Calculated properties

r²SCAN+rVV10 gives P-6m2 InSe(0001) on Cmcm AgCuS(100) a W_sep of 0.27 J/m², a minimum interfacial distance of 3.23 Å and an interface dipole of -0.19 eV. r2SCAN predicts that intermetallic V2Fe3Al3 (space group Immm) (remark: metallic, and in good metals electrons carry most of the heat) has a bulk-to-shear modulus ratio of 1.34, a longitudinal sound velocity vL of 6.60 km/s, a speed of sound (transverse waves) of 4.04 km/s, a mean sound speed of 4.46 km/s, a T_Debye of 567 K and a minimal lattice thermal conductivity (k_min) of 1.5 W/(m·K). r²SCAN+rVV10 predicts that thallium bismuth selenide (space group R-3m) has a K0 of 43 GPa. Experimentally, it has a bulk modulus of 35.1 GPa (powder, equation of state under pressure). r2SCAN gives Mo5Al2C2N (space group R-3m) (external pressure of 15 GPa) a change in cell volume of -6.390 %.